Simulation summary

Crystal & Space group & Case & Method & Remark & Result & measured \\
\hline
AlHf$_{2}$Ni$_{2}$Sb & I-42d & - & r2SCAN & - & calculated smallest direct gap including spin–orbit coupling (SOC) 0.59 eV & - \\
AgMgAsO4 & I-4 & interstitial H & r²SCAN with HSE06 band edges & - & number of singly occupied orbitals in the +1 charge state 0.00; number of singly occupied orbitals in the 0 charge state 1; number of singly occupied orbitals in the -1 charge state 0.00 & - \\
Rb4OBr2 & I4/mmm & - & HSE06+SOC & - & undoped electrical conductivity over relaxation time at 900 K 0.00029 ×10¹⁸ per Ω m s & - \\
SrSiO3 & P-1 & electrons & HSE06+SOC & - & Seebeck coefficient (1e+18 cm⁻³ doping, 900 K) -541 uV/K; Seebeck coefficient (1e+19 cm⁻³ doping, 900 K) -345 uV/K; Seebeck coefficient (1e+20 cm⁻³ doping, 900 K) -161 uV/K & - \\
Cu$_{3}$Ga$_{8}$La$_{3}$ & Immm & - & r2SCAN & - & 450 nm reflectance 60 %; 550 nm reflectance 61 %; 633 nm reflectance 61 %; 650 nm reflectance 61 % & - \\
AlLa$_{4}$Sn$_{8}$ & Pmm2 & - & r2SCAN & - & density of states at the Fermi level 0.34 per eV per atom & - \\
amorphous Al$_{0.8}$Lu$_{0.2}$O$_{1.5}$/gallium nitride & - & - & dielectric-dependent PBE0 & a learned potential made the glass & calculated energy gap of the insulator 6.896 eV & - \\
Cl$_{2}$SSr$_{2}$ & P-3m1 & - & rev-vdW-DF2 & doubtful & hole effective mass (harmonic mean over directions) 1.197 m0 & - \\
Au$_{4}$Ca$_{2}$Ga$_{3}$In & P-4m2 & - & r2SCAN & - & Im ε$_{inter}$ at ħω = 3 eV 5.4; Im ε$_{inter}$ at ħω = 5 eV 6.0 & - \\
SSeSn & R3m & neutral selenium vacancy (site 1 of 2), 24-atom simulation cell & GW (G0W0@PBEsol) & - & calculated largest gap near E$_{F}$ 0.978 eV; calculated HOMO-LUMO energy gap ΔE$_{HL}$ 0.978 eV & SSeSn (alloy, P-3m1): band gap 1.59 eV (nanostructure, diffuse reflectance) \\
Ca$_{2}$GaZn$_{5}$ & Cmcm & - & r2SCAN & - & V$_{zz}$ at the Ga nucleus 4.66 ×10²¹ V/m²; electric field gradient asymmetry η at the gallium nucleus 0.28; absolute value of eQV_zz/h at the gallium nucleus 19.3 MHz; highest Ga NQR frequency 9.77 MHz & - \\
ilmenite-type lithium niobate & - & - & G0W0+BSE & - & electron–hole binding energy of the lowest direct excitonic state 1.010 eV; energy of the first bright exciton 5.429 eV; refractive index at λ = 589 nm from the Bethe–Salpeter equation 2.104 & LiNbO3 (R3c): refractive index 2.286 (single crystal, n0) \\